| compound | symmetry | system | method | remark | result | measured |
|---|---|---|---|---|---|---|
| CdSn₂Br₆ | #12 | - | r2SCAN+rVV10 | without LO-TO splitting | ω_max(Γ) 164 cm-1 | - |
| zinc-blende ZnO | - | - | Tersoff (force field) | without LO-TO splitting | ω_max(Γ) 661 cm-1 | ZnO (P63mc): highest zone-centre phonon 552 cm⁻¹ (the silent B1 mode, at 10 K, by inelastic neutron scattering, on a single crystal) |
| Ba₂ReTcO₆ | #123 | - | r2SCAN meta-GGA | - | largest local moment 1.47 μB; saturation magnetization 0.00 T | - |
| Zr₃Te₂S | #155 | +1.6% biaxial strain in (0001), no Poisson relaxation | DFT (PBE) | - | lowest optical phonon frequency at Γ (imaginary shown as negative) 108.8 cm-1 | - |
| Ba₅In₄Te₄S₇ | #44 | - | r2SCAN meta-GGA | - | calculated energy gap 1.68 eV | band gap 2.13 eV (optical absorption edge) |
| AgCd | #221 | - | DFT-LDA | - | volume per atom 17.3 Å³/atom | volume 18.46 Å³/atom (diffraction) |
| A15 V₃As | - | - | DFT (PBEsol) | - | lowest optical phonon frequency at Γ (imaginary shown as negative) 152.1 cm-1 | - |
| NaHF2 | Pnnm | - | derived from r2SCAN and from harmonic phonons (PBEsol) | - | harmonic volumetric specific heat at 298 K calculated with PBEsol 2.61 MJ/(m³·K) | - |
| Na₂Nb₂TeS₃ | #160 | temperature: 300 | Boltzmann equation in r2SCAN | - | orientation-averaged phonon thermal conductivity at 300 K from r²SCAN Boltzmann transport calculations 7.90 W/(m·K) | - |
| ZrMo₃ | #223 | - | r2SCAN+rVV10 | - | width of the photon-energy interval showing hyperbolic behaviour 0.00 eV; CIE 1976 a,b chroma 7; CIE 1976 lightness (L*) 84; a* 2; CIE b* 7; minimum plasma frequency over polarization directions 4.12 eV | - |
| KCr2F6 | C2/c | - | r2SCAN+U | - | calculated minimum direct band gap 1.25 eV | - |
| YAlO₃ | #167 | - | r2SCAN meta-GGA | - | Fröhlich polaron coupling constant α_e of conduction-band electrons 3.73; binding energy of the large electron polaron 257.4 meV; large-polaron mass m_pol (electrons) 2.833 m_0; optical dielectric constant entering the Fröhlich polaron model 3.95 | - |
| LaPbTe₂ | #123 | - | rev-vdW-DF2 | - | volume per atom 35.3 Å³/atom | - |
| B2 OsAl | - | - | time-dependent LDA | - | main peak position of the TDDFT energy-loss function 24.0 eV | - |
| Hf4C3Br2 | P-3m1 | - | r2SCAN+rVV10 | - | crystallographic density D_x 10.36 g cm⁻³; energy above the convex hull of competing phases 12 meV/atom; cohesion energy 7.13 eV per atom; Fermi-level density of states 0.15 per eV per atom | - |
| SmMn6Sn6 | P6/mmm | - | r2SCAN meta-GGA | - | crystallographic density D_x 7.63 g cm⁻³; energy above the convex hull of competing phases 7 meV/atom; Fermi-level density of states 0.55 per eV per atom | - |